Simulation summary

Ba2 Ga1 Li1 Se4 in P2₁/m was studied in r2SCAN+rVV10, where its nearest neighbours (Ga–Se) equals 2.39 Å, its nearest neighbours (Li–Se) equals 2.50 Å and its nearest neighbours (Ba–Se) equals 3.26 Å.
Within r²SCAN, Na2 Np2 S6 V1 in C2/m is found to have a site moments (Np) of 3.09 μB and a site moments (V) of 2.22 μB.
Within GGA-PBEsol, Au3 La3 Sb4 in I4̄3d is found to have a hole mass (harmonic mean over directions) of 0.531 m_e.
Valence-band holes in S2 Ta3 in Aem2 was studied in r2SCAN with spin–orbit coupling (remark: The undoped crystal's own electrons and holes change the coefficient by 10 μV/K or more up to 10²⁰ per cm³ at 300 K, up to 10²⁰ at 600 K and up to 10²¹ at 900 K, and the second set's often at heavier doping and lower temperature too. Those values hang on the overlap, and on giving electrons and holes the same relaxation time. r2SCAN can close a real gap. HSE06 gives these bands no gap), where its Seebeck coefficient at 900 K (doping 1e+18 per cm³) equals 14 μV/K, its Seebeck coefficient at 900 K (doping 1e+19 per cm³) equals 15 μV/K, its Seebeck coefficient at 900 K (doping 1e+20 per cm³) equals 31 μV/K and its Seebeck coefficient at 900 K (doping 1e+21 per cm³) equals 81 μV/K.
an Al₀.₃₇₅Ga₀.₆₂₅Sb/ZnTe heterostructure, (110) orientation, at the in-plane lattice constant of Al₀.₃₇₅Ga₀.₆₂₅Sb was studied in HSE06 with spin–orbit coupling (remark: this method failed a lab check: barrier for electrons), where its electron barrier from the first layer into the second equals 0.220 eV.
A nitrogen-on-selenium substitution (NSe) in Pt1 Se4 Te1 in C2/m (Wyckoff position 4i (0.13, 0, 0.35), at the chemical potential limit that most favours the defect) was studied in r2SCAN+rVV10 with HSE06 band edges, where its formation energy with Fermi level at valence band top (charge 0) equals 3.38 eV and its formation energy with Fermi level at valence band top (charge -1) equals 3.38 eV.
Within HSE, the random-alloy phase of Mg₀.₈₅₇Zn₀.₁₄₃V₂O₆ in C2/m is found to have a theoretical band gap with spin-orbit coupling of 4.10 eV, a theoretical least direct gap of 4.12 eV and a theoretical gap bowing of 0.14 eV.
Within r2SCAN+rVV10, Ir1 La4 P1 Se2 in P2/m is found to have a volume of 28 Å³/atom.
Within HSE, a zinc-on-gallium substitution (ZnGa) in Ag1 Ga1 Sc2 in P4/mmm (1 out of 8) is found to have a density of states within about 0.4 eV of the Fermi level of 0.506 states/eV per atom.
Ba1 Pd1 S2 in Cmcm (carriers: electrons) was studied in a model fitted to full electron-phonon transport (PBEsol, on bands fitted to HSE06's), where its best power factor with electrons, as a mean over directions, by a model fitted to full matrix elements equals 2.4 μW/(cm K²).
Within r2SCANh, rutile NiF₂ is found to have an elastic constant C33 of 229 GPa, an elastic constant C44 of 46.3 GPa and an elastic constant C66 of 106 GPa. As measured, NiF2 (P42/mnm) has a C33 of 220.8 GPa (300 K, ultrasonic pulse superposition), a C44 of 46.5 GPa (300 K, ultrasonic pulse superposition) and a C66 of 99.4 GPa (300 K, ultrasonic pulse superposition).
Within Stillinger-Weber (force field), Hg3 S4 Se2 Zn3 in P3m1 (+1.5% axial strain in the [112̄0] direction) is found to have an energy relative to the unstrained cell of 1.243 meV/atom and a uniaxial stress, positive in tension of 1.161 GPa.
Within r2SCAN shifted to the HSE06 gap with spin–orbit coupling, Ba1 Bi2 S6 Sn1 in R3 is found to have a theoretical onset above band gap of 0.23 eV, an onset of direct absorption at 10 per μm of 1.78 eV, a direct absorption at 589 nm of 22 per μm and an efficiency of an ideal solar cell 0.5 μm thick by direct absorption of 25.9 %.
Within HSE, the (110) face of Cu1 Fe1 Se2 in P4̄2m (outermost layer half a layer of FeSe, subsurface CuSe, from the bulk band edges) is found to have a surface electron affinity of 4.6 eV.
Eu1 K2 Se5 Si1 in P2₁/c was studied in DFT-LDA, where its energy of formation equals -1.1 eV/atom.
Within HSE, a sulfur-on-fluorine substitution (SF) in Ba1 F8 Sr3 in Pm3̄m (remark: further charges may be stable) is found to have a transition level above valence band (+3/+2) of 2.44 eV, a transition level below conduction band (+3/+2) of 6.18 eV, a transition level above valence band (+2/+1) of 2.69 eV, a transition level below conduction band (+2/+1) of 5.94 eV, a transition level above valence band (+1/0) of 3.37 eV and a transition level below conduction band (+1/0) of 5.26 eV.
Within r2SCAN with spin–orbit coupling, Fe1 Rh1 Ti6 in I4/mmm is found to have a spin magnetisation of 0.06 T.
Within r²SCAN, Ge1 N3 Sc4 in P6₃/mmc is found to have a shear modulus of 120 GPa, a Young's modulus of 289 GPa, a Poisson ratio of 0.20, a density of 4.59 g/cm³, a hydrostatic bulk modulus of 162 GPa and a universal anisotropy index of 0.00.
Valence-band holes in Nb2 O6 Sr1 in P2₁/c was studied in r2SCAN with spin–orbit coupling (remark: The holes are so heavy that they may hop rather than move in bands, which the calculation assumes), where its Seebeck coefficient at 600 K (doping 1e+18 per cm³) equals 825 μV/K, its Seebeck coefficient at 600 K (doping 1e+19 per cm³) equals 627 μV/K, its Seebeck coefficient at 600 K (doping 1e+20 per cm³) equals 428 μV/K and its Seebeck coefficient at 600 K (doping 1e+21 per cm³) equals 229 μV/K.
Within r2SCAN+rVV10, FrLiTe in P4/nmm is found to have a hole mass (in the ab plane) of 0.84 m_e and a hole mass (along c) of 3.7 m_e.
CsGeP in P63mc was studied in r2SCAN+rVV10, where its electron mass (in the ab plane) equals 0.30 m_e and its electron mass (along c) equals 2.3 m_e.
Co1 Ga2 Se3 in Pm was studied in r2SCAN+rVV10, where its largest atomic moment equals 2.11 μB, its magnetisation equals 0.16 T and its size of the spin polarisation at Fermi level equals 61 %.
F6 Li2 Mg1 Pd1 in P1 was studied in r2SCAN shifted to the HSE06 gap, where its onset of direct absorption at 1 per μm equals 3.72 eV, its theoretical onset above band gap equals 0.06 eV, its onset of direct absorption at 10 per μm equals 6.16 eV, its direct absorption at 589 nm equals 0.00 per μm and its efficiency of an ideal solar cell 0.5 μm thick by direct absorption equals 0.4 %.
The (010) face of O3 Pb1 Zr1 in Pnma was studied in r²SCAN, where its surface energy equals 0.8 J/m2.
Within MACE-MPA-0 (machine-learned potential), bcc Fe in Im3̄m (+2% (110) biaxial strain) is found to have a volume of 12 Å³/atom. In experiments on unstrained Fe (Im-3m), the volume is 11.73 Å³/atom (diffraction).
C on O's site next to C on O's site in monoclinic HfO2 in P21/c was studied in HSE (remark: C_O–C_O(+4) has rearranged away from the named sites; a level of C_O–C_O may be missing), where its net spin moment (charge +4) equals 0 μB.
TiTaPt4Zn2 in P4/mmm was studied in r²SCAN, where its density equals 15.81 g/cm³, its energy above competing phases equals 59 meV/atom, its cohesive energy equals 5.53 eV/atom and its states at Fermi level equals 0.54 per eV per atom.
Au1 Co1 Zr3 in C2/m was studied in r²SCAN, where its net moment equals 0.0 μB/atom.
Within GGA-PBEsol, Br3 Rb1 V1 in P6₃/mmc (ε = +1.5% along [11̄00], all other strain components zero) is found to have a net moment of 0.6 μB/atom.
Hg2SiS4 in I-42m was studied in r²SCAN, where its static permittivity equals 18.
Within DFT-LDA, Li2 Pb1 S2 Se2 Sn1 in P2 (+1.5% (001) biaxial strain) is found to have a theoretical band gap of 1.7 eV.
Ir2 Ni5 Zn1 in Fmm2 was studied in r²SCAN, where its resistivity times mean free path along worst axis equals 12.6 ×10⁻¹⁶ Ω m² and its spin polarisation of current equals 51 %.